Computed values

When orthorhombic RuB<sub>2</sub> is calculated with PBE, the DOS near E<sub>F</sub> (about ±0.4 eV) is 0.251 states/eV per atom.
We ran LDA on chalcopyrite GaAgTe<sub>2</sub> and found that its C44 is 26.84 GPa, its Voigt-Reuss-Hill Poisson ratio ν<sub>VRH</sub> is 0.338, its polycrystalline longitudinal elastic wave velocity v<sub>l</sub> is 3.615 km/s, its polycrystalline transverse sound velocity is 1.788 km/s and its Debye temperature from elastic constants is 194.6 K. Experimentally, it has a longitudinal speed of sound of 2.99 km/s and a Debye temperature of 212 K (chalcopyrite).
When SnAc<sub>3</sub>Se<sub>3</sub> (C2, no. 5) is calculated with r2SCAN+rVV10, the computed bandgap is 0.30 eV.
When Al<sub>2</sub>BaTe<sub>4</sub> (P4/nbm, no. 125) is calculated with r2SCAN, the ΔE<sub>f</sub> is -1.08 eV atom⁻¹.
When WTaAl2 (P4/mmm) is calculated with PBEsol, the mean atomic volume is 15.7 Å^3/atom.
We ran r2SCAN on NiFe<sub>4</sub> (R-3m, no. 166) and found that its largest atomic magnetic moment is 2.98 μ_B, its saturation magnetization is 2.42 T, its Fermi-level spin polarization magnitude is 55 % and its FM stabilisation energy against the most favourable competing order is 138 meV per magnetic atom. In the lab, Fe0.8Ni0.2 (alloy) shows a saturation moment per atom of 2.22 μB.
When SnCaO<sub>3</sub> (R3c, no. 161) is calculated with r2SCAN, the static dielectric constant is 14.5. Measurements on SnCaO3 (Pnma) find a static permittivity of 14 (ceramic).
We ran PET-OMAD-S (machine-learned potential) on Hg<sub>2</sub>Pd (P4/mmm, no. 123) (remark: without LO-TO splitting) and found that its ω<sub>max</sub>(Γ) is 177 cm-1.
When TiPdBe2 (P63/mmc) is calculated with r2SCAN, the bulk elastic modulus is 146 GPa.
We ran r2SCAN+U on AlSc<sub>2</sub>FeO<sub>6</sub> (Pmn2<sub>1</sub>, no. 31) and found that its ΔE<sub>f</sub> is -3.22 eV atom⁻¹.
We ran r2SCAN on V<sub>2</sub>CaNa<sub>2</sub>O<sub>7</sub> (I4/mmm, no. 139) and found that its maximum spin magnetic moment on a single atom is 0.000 μ_B.
We ran PBE on FeSbS (P2<sub>1</sub>/c, no. 14) and found that its mean atomic volume is 17.1 Å^3/atom. Experimentally, it has a volume of 16.59 Å³/atom (diffraction).